Simulation summary

Calculations on a neutral chlorine monovacancy (VCl) in hexagonal LaCl3 (24-atom cell) with r2SCAN yield a theoretical maximum gap around the Fermi energy of 3.858 eV and a theoretical gap between the highest occupied and lowest unoccupied levels of 0.557 eV. In experiments on undoped LaCl3 (P63/m), the optical gap is 6.53 eV (10 K, luminescence excitation spectrum).
Calculations on a neutral hydrogen monovacancy (VH) (2-fold site) in MgH2 [Imma] (72-atom cell) with B3LYP (remark: doubtful) yield a theoretical maximum gap around the Fermi energy of 2.233 eV.
With HSE06@PBE, we obtain for a neutral oxygen monovacancy (VO) (site 4 of 4) in ordered Si0.25Ge0.75O2 [C2] (24-atom cell) a theoretical maximum gap around the Fermi energy of 5.544 eV and a theoretical gap between the highest occupied and lowest unoccupied levels of 5.544 eV.
Calculations on NaBiF2Br2 [P4mm] (under +2% of biaxial strain in the (001) plane) with HSE03 yield a theoretical maximum gap around the Fermi energy of 2.402 eV and a theoretical gap between the highest occupied and lowest unoccupied levels of 2.402 eV.
With PBE0, we obtain for a neutral silicon monovacancy (VSi) (site 4 of 5) in ordered Ge0.5Si2.5N4 [Pm] (28-atom cell) a theoretical maximum gap around the Fermi energy of 2.694 eV, a theoretical gap between the highest occupied and lowest unoccupied levels of 1.979 eV, a total magnetization of the cell of 4 μB and a highest spin moment of any atom of 0.631 μB.
With HSE06@PBE, we obtain for a neutral tellurium-on-zinc antisite (TeZn) in Cd2ZnTe3 [I-4m2] (30-atom cell) a theoretical maximum gap around the Fermi energy of 1.720 eV and a theoretical gap between the highest occupied and lowest unoccupied levels of 1.720 eV.
Calculations on BN [P-6m2] with B3LYP yield a theoretical maximum gap around the Fermi energy of 6.064 eV and a theoretical gap between the highest occupied and lowest unoccupied levels of 6.064 eV. Measurements on it find an optical gap of 6.04 eV (deep-UV cryogenic micro-photoluminescence of the exciton).
Calculations on zirconium at the lead position (ZrPb) (site 2 of 2) in LiBiPb2O6 [R3] (1 in 6) with HSE06@PBE yield a theoretical maximum gap around the Fermi energy of 1.702 eV and a theoretical gap between the highest occupied and lowest unoccupied levels of 1.702 eV.